Simulation summary

DFT (r2SCAN) gives YBC in Cmcm, #63 an enthalpy of formation of -0.55 eV per atom.
DFT-LDA predicts that a sheet of ZrTiSe4 in P2/m (1 layer) has an energy of cleavage of 0.27 J/m2.
DFT (PBEsol) predicts that Pb2ZrTiO6 in P4mm, #99 (+1.2% equibiaxial strain in (001)) (remark: doubtful) has an electron effective mass of 0.84 mₑ.
PET-OMAD-S (machine-learned potential) predicts that TiAu2In in Fm-3m has a Hill shear modulus of 22.95 GPa, an aggregate Young's modulus Y (VRH) of 65.11 GPa, a C11 of 139.7 GPa, a C12 of 130.1 GPa, a C44 of 55.68 GPa and a VRH Poisson's ratio of 0.419.
DFT (r2SCAN) gives GdRh2H3 in R-3m, #166 a computed electronic band gap of 0.00 eV.
DFT (PBE) gives La2CoMnO6 in C2/m a volume of 11.8 Å^3/atom.
DFT (PBE) predicts that 3C-SiC in F-43m, #216 (+1% [110] uniaxial strain) has a hole effective mass (harmonic mean over directions) of 0.491 mₑ. When unstrained SiC (3C, F-43m) is measured, the hole mass is 0.45 m_e.
DFT (PBE) predicts that AlSnO2N in Cc has a volumetric mass density of 5.88 g/cm3, an energy above the lowest-energy combination of other phases of 273 meV per atom and an E_coh per atom of 5.09 eV per atom.
DFT (r2SCAN) predicts that Rb2NaRhF6 in Fm-3m, #225 has a computed electronic band gap of 2.56 eV.
DFT (PBE) predicts that NbOsSi in Pnma, #62 has a volumetric mass density of 11.40 g/cm3, an energy above the lowest-energy combination of other phases of -111 meV per atom, an E_coh per atom of 7.23 eV per atom and a density of states at the Fermi level of 0.72 per eV per atom.
DFT (r2SCAN) gives Sc2Hf2CuP4 in P-6m2, #187 an enthalpy of formation of -1.37 eV per atom.
DFT (PBEsol) predicts that Ga2ScN3 in I-4m2, #119 (at the lattice parameters of Ga2AlN3) has a computed electronic band gap of 2.38 eV.
DFT (PBE) predicts that RbIrSe2 in R-3m, #166 has a volume of 24.6 Å^3/atom.
DFT (PBEsol) gives Mg2Zn2SeTe3 in Pmm2, #25 (shear strain of +3.6% between the [001] and [010] directions) a computed electronic band gap of 1.16 eV.
DFT (r2SCAN) predicts that Sc6RuOsAl in Immm, #71 has a volumetric mass density of 5.20 g/cm3, an E_coh per atom of 5.08 eV per atom and a density of states at the Fermi level of 0.73 per eV per atom.
DFT (r2SCAN) gives Mn2NiHg2 in I4/mmm, #139 an enthalpy of formation of -0.03 eV per atom.
SCAN gives WMoS4 in P-6m2, #187 a hole effective mass (harmonic mean over directions) of 0.717 mₑ.
B3LYP predicts that In2GaAlAs4 in P-42m, #111 has a computed electronic band gap of 1.42 eV.
DFT (PBEsol) predicts that β-LiAl in Fd-3m (+1% biaxial strain in the (001) plane) has a D(E) averaged from about 0.2 eV below to about 0.2 eV above EF of 0.178 states/eV per atom, an average vF of 5.651 10⁵ m/s, a Drude plasma energy ħω_p averaged over directions of 3.039 eV, a ħω_p,ab of 3.191 eV, a ħω_p,c of 2.711 eV and a product of resistivity and electron mean free path, averaged over directions of 32.23 10⁻¹⁶ Ω m².
r2SCAN+rVV10 gives Rb2LiAgPo2 in P-4m2, #115 a volume of 34.2 Å^3/atom.
GW (G0W0 from PBE) gives rock-salt RbF in Fm-3m, #225 a computed electronic band gap of 9.00 eV. Experimentally, it has a band gap of 10.3 eV (NaCl structure).
rev-vdW-DF2 predicts that a sheet of Ge2SeS in Pmc21, #26 (3-layer) has an energy of cleavage of 0.48 J/m2.
PET-OMAD-S (machine-learned potential) predicts that Ir3RhAl4 in Im-3m, #229 has a Hill shear modulus of 110.6 GPa, an aggregate Young's modulus Y (VRH) of 284.0 GPa, a highest zone-center phonon frequency of the computed cell of 342.1 cm^-1, an energy relative to the composition-weighted average of IrAl and RhAl in their Pm-3m forms of -2.934 meV per atom, a VRH Poisson's ratio of 0.284 and a longitudinal acoustic velocity (polycrystalline average) of 5.457 km/s.
r2SCAN+rVV10 gives MgGa2Te4 in P-42m a computed lowest direct bandgap of 1.08 eV.
hybrid DFT (HSE06) gives Na3AuS2 in R-3c a computed electronic band gap of 3.51 eV.
r2SCAN+D4 gives Si2NH7 in P21, #4 a volumetric mass density of 1.15 g/cm3 and an energy above the lowest-energy combination of other phases of 66 meV per atom.
DFT (PBEsol) gives AlB2-type TiB2 (-1.5% equibiaxial strain in (0001)) a volume of 8.2 Å^3/atom. When unstrained TiB2 (P6/mmm) is measured, the volume is 8.55 Å³/atom (diffraction).
DFT (r2SCAN) gives SrOsB in P4/mmm, #123 a volume of 20.9 Å^3/atom.
DFT (PBE) gives cubic KMnF3 a highest spin moment of any atom of 4.474 Bohr magnetons. As measured, it has an ordered moment of 5 μB (perovskite, for Mn).
r2SCANh predicts that ScInN2 in P-4m2, #115 (-1.2% [001] uniaxial strain) has a computed electronic band gap of 2.37 eV.
r2SCAN+rVV10 predicts that Cs2PbSnF6 in R3, #146 has an enthalpy of formation of -2.71 eV per atom.
DFT (r2SCAN) predicts that BaAc2PtO5 in P4/mbm, #127 has a computed electronic band gap of 2.69 eV.